Simulation summary

1. Sn2P2S6 (tin thiohypodiphosphate) (P2_1/c): r2SCAN meta-GGA calculated band gap 2.01 eV
2. Nd2CuScS5 (Cmc21): r2SCAN meta-GGA (remark: 4f levels left out) formation energy relative to the convex hull 4 meV per atom, mass per unit volume 5.03 g/cm³
3. LiHSeO3 (lithium hydrogen selenite) (P2_12_12_1): r2SCAN meta-GGA highest e31,f under substrate clamping 0.09 C/m², maximum piezoelectric energy-harvesting figure of merit (FOM) 0.16 GPa
4. yttrium zinc selenide (Y6ZnSe5) (C2/m): EV93 electronic density of states near the Fermi level (within about 0.4 eV) 0.369 states/eV per atom
5. CdI2-type SiS2 (P-3m1), no spin: r²SCAN+rVV10 mean atomic volume 18.3 Å³ per atom; vs measured: SiS2 (I-42d): volume 21.34 Å³/atom (diffraction)
6. C12H8ClNO2S2 (P-1): r²SCAN+rVV10 shifted to the HSE06 gap long-wavelength refractive index 1.94, clamped-ion dielectric permittivity ε(∞) 3.77, 589 nm refractive index 2.04, static electronic birefringence 0.356, double refraction for 589 nm light 0.446, photon energy hν at the 1 per micron onset of direct absorption 2.54 eV
7. BiSbSe3 (Pnma): r²SCAN+rVV10 E_form -0.35 eV per atom
8. 4H-silicon carbide, +1.2% shear strain between [1-100] and [0001]: Vashishta (force field) strain energy 0.597 meV per atom, shear stress σs 1.504 GPa
9. LaMnZr2N4 (Cmcm): r2SCAN meta-GGA mean atoms-in-molecules (AIM) basin volume for La 18.3 Å³, mean atoms-in-molecules (AIM) basin volume for Mn 9.5 Å³, mean atoms-in-molecules (AIM) basin volume for Zr 11.5 Å³, mean atoms-in-molecules (AIM) basin volume for N 13.5 Å³
10. Im-3m Fe(110) on Pnma CaZrO3(001), coincidence cell 2: r²SCAN+rVV10 with HSE06 band edges (remark: this method failed a lab check: a barrier's change between two metals on one substrate) n-type Schottky barrier height 1.14 eV, p-type Schottky barrier height 4.49 eV
11. Sr-Hg-In compound Sr3Hg2In9 (Immm): derived from Eliashberg theory (on r²SCAN's linear response, with PBEsol's spin-orbit correction) thermodynamic critical magnetic field at 0 K 5 mT
12. Mg-Ni-Bi compound MgNi2Bi4 (Cmcm), neutral Bi-site vacancy, site 8f at 0 0.44 0.62, Bi-rich: r²SCAN+rVV10 energy of formation 1.37 eV
13. LiInSnF6 (P-31c): r2SCAN meta-GGA mean net atomic charge of Li from Bader analysis 0.92 e, mean net atomic charge of In from Bader analysis 2.18 e, mean net atomic charge of Sn from Bader analysis 1.72 e, mean net atomic charge of F from Bader analysis -0.80 e
14. amorphous Ge0.37Se0.13S0.5: r²SCAN+rVV10 (remark: a learned potential made the glass; this method failed its lab check; its conductivities tend to be low) Allen-Feldman thermal conductivity at 100 K 0.173 W/m·K, Allen-Feldman thermal conductivity at 150 K 0.193 W/m·K, Allen-Feldman thermal conductivity at 200 K 0.204 W/m·K, Allen-Feldman thermal conductivity at 250 K 0.210 W/m·K, Allen-Feldman thermal conductivity at 400 K 0.218 W/m·K, Allen-Feldman thermal conductivity at 500 K 0.220 W/m·K
15. YTaON2 (Pnma): r2SCAN meta-GGA Ta–N nearest-neighbor distance 2.05 angstrom, Ta–O nearest-neighbor distance 2.06 angstrom, Y–O nearest-neighbor distance 2.31 angstrom
16. yttrium indium vanadium chloride (YInVCl6) (P-31c): r²SCAN+U+rVV10 formation energy relative to the convex hull 40 meV per atom, mass per unit volume 2.97 g/cm³
17. Ba-Au-Ga compound BaAu3Ga (P4/nmm): r2SCAN meta-GGA Ba 5d partial density of states at the Fermi level per eV per Ba atom 0.27, Au 5d partial density of states at the Fermi level per eV per Au atom 0.048, Ga 4s partial density of states at the Fermi level per eV per Ga atom 0.045, Ga 4p partial density of states at the Fermi level per eV per Ga atom 0.43
18. MoSi2-type Ti2Pd (I4/mmm), -1.5% biaxial strain in the (110) plane: HSE06 hybrid DFT (remark: without LO-TO splitting) highest optical phonon frequency at Γ 333 cm-1
19. Ti-Pd compound TiPd2 (I4/mmm), substitutional As on the Pd site, 1 in 18: HSE06 hybrid DFT electronic density of states near the Fermi level (within about 0.4 eV) 0.339 states/eV per atom
20. FrTiCl3 (C2/m): r²SCAN+U+rVV10 pressure coefficient of the band gap dE_g/dP -73.0 meV/GPa, calculated dE_g/d ln V 1.44 eV, calculated direct-gap volume deformation potential aV 1.19 eV, logarithmic derivative of the magnetic moment with respect to volume 0.02, modulus of hydrostatic compression 19.7 GPa
21. Fm-3m Al(111) on P4_2/nmc ZrO2(101), coincidence cell 2: r²SCAN+rVV10 shortest nearest-neighbour distance across the interface 1.85 angstrom, dipole potential step across the interface 0.193 eV
22. Cs5IBr4 (Immm): r²SCAN+rVV10 energy separation between the two highest valence bands 0.01 eV
23. CuMnGaO4 (P4122): r²SCAN+U E_form -1.70 eV per atom
24. Dy3Fe2Si3 (Cmcm): r2SCAN meta-GGA electric field gradient (EFG) Vzz at iron nuclei -2.76 ×10²¹ V/m², EFG asymmetry parameter η at the Fe site 0.40
25. Pr-Ir-Pt compound Pr2IrPt3 (P4_332): r2SCAN meta-GGA E_form -1.02 eV per atom
26. Na4MgSi2Se6 (C2): rSCAN calculated largest energy gap near the Fermi level 3.255 eV, calculated energy of the lowest unoccupied state relative to the highest occupied state 3.255 eV; vs measured: band gap 2.85 eV (UV-vis-NIR diffuse reflectance)
27. GaRuO4 (Cmmm): r2SCAN meta-GGA net spin moment 0.00 μB per atom
28. Sr-Ir-Al compound Sr2Ir2Al (Immm): r2SCAN meta-GGA E_form -0.52 eV per atom
29. Cs6AuH3F2 (C2/m): r²SCAN+rVV10 hole effective mass along the b axis 0.66 m₀, hole effective mass along c 0.93 m₀, hole effective mass perpendicular to the bc plane 6.0 m₀
30. BaRhAsO6 (P312), at 300 K: r2SCAN meta-GGA median mean free path of heat carriers 23 nm, median speed of heat-carrying phonons 2.6 km s⁻¹, median lifetime of heat-carrying phonons 10 ps
31. palladium copper telluride (PdCu2Te6) (P-31m): WC+SOC electronic density of states near the Fermi level (within about 0.2 eV) 0.552 states/eV per atom
32. BaPoTeO6 (P312): r2SCAN meta-GGA formation energy relative to the convex hull 26 meV per atom, cohesive energy per atom 4.25 eV per atom, mass per unit volume 6.10 g/cm³, SOC-corrected formation energy -1.551 eV per atom